{"formula": "rock-salt LaP", "sg": "Fm-3m", "xc": "TPSS", "volume [Å³/atom]": 27.7, "observed": "volume 27.34 Å³/atom (diffraction)"}
{"formula": "Ca3Cd2", "sg": "P4/mbm", "xc": "DFT (r2SCAN)", "energy of formation [eV/atom]": -0.30}
{"formula": "VPSe3", "sg": "Cmc21", "case": "transition: Néel", "xc": "r²SCAN fit to orders, Monte Carlo", "Néel temperature by the fit to orders [K]": 243}
{"formula": "zinc-blende cadmium selenide", "sg": "F-43m", "case": "biaxially strained by +0.8% in the (001) plane", "xc": "HSE06@PBE", "calculated band gap [eV]": 1.32, "observed": "unstrained CdSe (sphalerite, F-43m): band gap 1.7 eV (300 K, direct)"}
{"formula": "SnCSi6", "sg": "R3m", "xc": "GFN1-xTB (tight binding)", "remark": "without LO-TO splitting", "top optical phonon [cm-1]": 501}
{"formula": "TlCrO3", "sg": "R3c", "xc": "r²SCAN+U+rVV10", "mean electron mass [m_e]": 0.42}
{"formula": "Ba2BiI", "sg": "R-3m", "xc": "the RPA on the volume (on PBEsol's orbitals)", "volume by the RPA [Å³ per atom]": 45.71}
{"formula": "KYbSi2O6", "sg": "C2/c", "xc": "the Hubbard-I limit (on PBEsol, with multiplets scaled to measurement)", "valence of the lanthanide in the Hubbard-I limit": 3, "charge-transfer energy from the filled bands to the 4f shell [eV]": 4.3}
{"formula": "Sr11Os4O24", "sg": "I41/a", "xc": "r²SCAN+rVV10", "energy of formation [eV/atom]": -2.46}
{"formula": "Cs2Tl5SbF10", "sg": "P4mm", "xc": "r²SCAN+rVV10", "volume [Å³/atom]": 21.9}
{"formula": "D022 titanium trialuminide", "sg": "I4/mmm", "case": "under uniaxial strain of -2% in the [110] direction", "xc": "MACE-MPA-0 (machine-learned potential)", "volume [Å³/atom]": 15.3}
{"formula": "wurtzite aluminum arsenide", "xc": "r²SCAN+rVV10", "calculated band gap [eV]": 2.09, "observed": "AlAs (F-43m): band gap 2.16 eV (298 K)"}